First-principles data

Calculations on tetragonal ordered Zr₀.₅Ti₀.₅O₂ (space group I4₁md, no. 109) (pressure: 6 GPa) with PBEsol yield a wavenumber of the lowest-lying optical phonon at the Brillouin zone centre (negative if imaginary) of 58.37 1/cm, an average ε∞ of 6.395, a directionally averaged long-wavelength refractive index of 2.529 and a double refraction (ne − no) of 0.155. In experiments on Zr0.5Ti0.5O2 (Pbcn), the refractive index is 2.2 (film, at 500 nm).

With PET-OMat-S (machine-learned potential), we obtain for cubic Cu₇Ge (space group Fm3̄m, no. 225) a wavenumber of the lowest-lying optical phonon at the Brillouin zone centre (negative if imaginary) of 94.02 1/cm.

Calculations on triclinic In₂MgSSeTe₂ (space group P1, no. 1) with PBEsol yield a wavenumber of the lowest-lying optical phonon at the Brillouin zone centre (negative if imaginary) of 52.06 1/cm.

Calculations on Fr6Se2IBr (space group P-6m2) (+2% biaxial strain in the (0001) plane, other dimensions held) with PBEsol yield a wavenumber of the lowest-lying optical phonon at the Brillouin zone centre (negative if imaginary) of -35.39 1/cm, an average ε∞ of 3.515 and a directionally averaged long-wavelength refractive index of 1.875.

With HSE06, we obtain for orthorhombic CuIr₂Y₂ (space group Immm, no. 71) (-4.5% strain along the [010] axis, no transverse cell relaxation) a wavenumber of the lowest-lying optical phonon at the Brillouin zone centre (negative if imaginary) of 94.98 1/cm.

With MACE-MPA-0 (machine-learned potential), we obtain for tetragonal CSi₆Sn (space group P4̄2m, no. 111) a wavenumber of the lowest-lying optical phonon at the Brillouin zone centre (negative if imaginary) of 95.73 1/cm.

With PET-MAD-S 1.6 (machine-learned potential), we obtain for tetragonal Pb₄Sr (space group I4/mmm, no. 139) a wavenumber of the lowest-lying optical phonon at the Brillouin zone centre (negative if imaginary) of 23.94 1/cm.

Calculations on tetragonal CoGeIrTi (space group I4̄m2, no. 119) with SG4 yield a wavenumber of the lowest-lying optical phonon at the Brillouin zone centre (negative if imaginary) of 121.9 1/cm.

Calculations on rhombohedral Co₃IrNb₂ (space group R3̄m, no. 166) (in the Zr₂IrCo₃ lattice) with HSE06 (remark: doubtful: the cells may be in different spin or electronic states, so their differences needn't come from the stated change) yield a wavenumber of the lowest-lying optical phonon at the Brillouin zone centre (negative if imaginary) of 93.51 1/cm.

With PBEsol, we obtain for tetragonal CoNi₅ (space group P4/mmm, no. 123) (uniaxially strained by +0.8% along [110]) a wavenumber of the lowest-lying optical phonon at the Brillouin zone centre (negative if imaginary) of 114.0 1/cm.

With r2SCAN, we obtain for K2NiF4-type Ba₂O₄Sn (ε_biax = +1.6% in the (001) plane) a wavenumber of the lowest-lying optical phonon at the Brillouin zone centre (negative if imaginary) of 85.90 1/cm, an average ε∞ of 3.995, a directionally averaged long-wavelength refractive index of 1.999 and a double refraction (ne − no) of 0.028.

Calculations on tetragonal Cu₃Mg₂Nb (space group P4/mmm, no. 123) with HSE06 yield a wavenumber of the lowest-lying optical phonon at the Brillouin zone centre (negative if imaginary) of 95.98 1/cm.

Calculations on rhombohedral N₂ScV (space group R3̄m, no. 166) with HSE06 yield a wavenumber of the lowest-lying optical phonon at the Brillouin zone centre (negative if imaginary) of 213.1 1/cm.

With PBEsol, we obtain for cubic FeSbV a wavenumber of the lowest-lying optical phonon at the Brillouin zone centre (negative if imaginary) of 223.1 1/cm, a Tr(κL)/3 at 300 K of 23.91 W m-1 K-1 and an average κL at 300 K (isotopically pure) of 24.15 W m-1 K-1. In the lab, FeSbV (F-43m) shows a thermal conductivity of 13 W/(m K) (300 K).

Calculations on rhombohedral CuNO₃ (space group R3̄c, no. 167) with r2SCAN yield a wavenumber of the lowest-lying optical phonon at the Brillouin zone centre (negative if imaginary) of 108.3 1/cm.

With AM05, we obtain for tetragonal ordered K₀.₅Na₁.₅Te (space group P4̄m2, no. 115) a wavenumber of the lowest-lying optical phonon at the Brillouin zone centre (negative if imaginary) of 62.81 1/cm.

Calculations on trigonal InO₆ScW (space group P3̄1c, no. 163) with HSE06 yield a wavenumber of the lowest-lying optical phonon at the Brillouin zone centre (negative if imaginary) of 88.87 1/cm.

Calculations on orthorhombic ClCr₂ISe₂ (space group Pmm2, no. 25) with rVV10 yield a wavenumber of the lowest-lying optical phonon at the Brillouin zone centre (negative if imaginary) of 55.88 1/cm.

With PBEsol, we obtain for tetragonal AlGa₂Zr (space group P4/mmm, no. 123) (in the ZrZnGa₂ lattice) a wavenumber of the lowest-lying optical phonon at the Brillouin zone centre (negative if imaginary) of 128.1 1/cm.

Calculations on tetragonal IrMo₂Si₃ (space group P4/mmm, no. 123) (+3% biaxial (110) strain at constant perpendicular cell length) with HSE03 yield a wavenumber of the lowest-lying optical phonon at the Brillouin zone centre (negative if imaginary) of -30.96 1/cm.

Calculations on monoclinic Cu₂SSe₃SiZn (space group Cm, no. 8) (+1.6% biaxial (001) strain at constant perpendicular cell length) with PBE0 yield a wavenumber of the lowest-lying optical phonon at the Brillouin zone centre (negative if imaginary) of 69.85 1/cm.

Calculations on orthorhombic GeO₅Sc₂ (space group Cmc2₁, no. 36) with r2SCAN yield a wavenumber of the lowest-lying optical phonon at the Brillouin zone centre (negative if imaginary) of 74.32 1/cm.

With PBEsol, we obtain for stannite Cu2HgGeS4 (space group I-42m) (-0.5% biaxial strain in the (110) plane) a wavenumber of the lowest-lying optical phonon at the Brillouin zone centre (negative if imaginary) of 43.01 1/cm.

Calculations on rhombohedral HfIn₂MgO₆ (space group R3, no. 146) (uniaxially strained by -1.5% along [112̄0]) with SevenNet-l3i5 (machine-learned potential) yield a wavenumber of the lowest-lying optical phonon at the Brillouin zone centre (negative if imaginary) of 116.1 1/cm.